{"formula": "LiZnP", "sg": "P4/nmm", "xc": "HSE", "calculated least direct gap [eV]": 2.06}
{"formula": "SrAg₂GeSe₄", "sg": "I222", "xc": "HSE", "calculated least direct gap [eV]": 0.84}
{"formula": "RbAs4O6Br", "sg": "R3m", "xc": "HSE", "calculated least direct gap [eV]": 4.69}
{"formula": "Na2PdCl6", "sg": "R-3", "xc": "r2SCAN+rVV10", "calculated least direct gap [eV]": 1.80}
{"formula": "RbAuO₂", "sg": "C2/c", "experiment": "RbAuO2 (KCuO2 type, Cmcm): density 6.2 g/cm³ (X-ray diffraction)", "xc": "r2SCANh", "calculated least direct gap [eV]": 3.28, "density [g/cm³]": 5.90, "energy above competing phases [meV/atom]": 8}
{"formula": "α-GeSe", "sg": "Pnma", "experiment": "smallest direct gap 1.15 eV (single crystal, room-temperature absorption)", "xc": "HSE", "calculated least direct gap [eV]": 1.36}
{"formula": "Tl₅S₂Br", "sg": "I4/mcm", "xc": "HSE", "calculated least direct gap [eV]": 0.74}
{"formula": "YTeCl", "sg": "Pmmn", "xc": "r²SCAN", "calculated least direct gap [eV]": 1.90}
{"formula": "GaAlS₃", "sg": "C2/m", "xc": "HSE", "calculated least direct gap [eV]": 2.76}
{"formula": "KAs₄O₆(N₃)", "sg": "P6/mmm", "xc": "r2SCAN+rVV10", "calculated least direct gap [eV]": 3.68}
{"formula": "Pt2O3Cl2", "sg": "I41", "xc": "HSE", "calculated least direct gap [eV]": 2.18}
{"formula": "Mg₂HfTiO₆", "sg": "R3", "xc": "r2SCANh", "calculated least direct gap [eV]": 5.27, "density [g/cm³]": 5.73, "energy above competing phases [meV/atom]": 35}
{"formula": "Li₂GeO₃", "sg": "Cmc2₁", "experiment": "optical gap 6.0 eV", "xc": "HSE", "calculated least direct gap [eV]": 5.74}
{"formula": "RbGeBr₃", "sg": "R3m", "xc": "HSE", "calculated least direct gap [eV]": 1.26}
{"formula": "NbO2F", "sg": "Cc", "experiment": "NbO2F (alloy, Pm-3m): band gap 3.2 eV", "xc": "HSE", "calculated least direct gap [eV]": 3.93}
{"formula": "CsPdPtSe₃", "sg": "C2/m", "xc": "HSE", "calculated least direct gap [eV]": 1.82}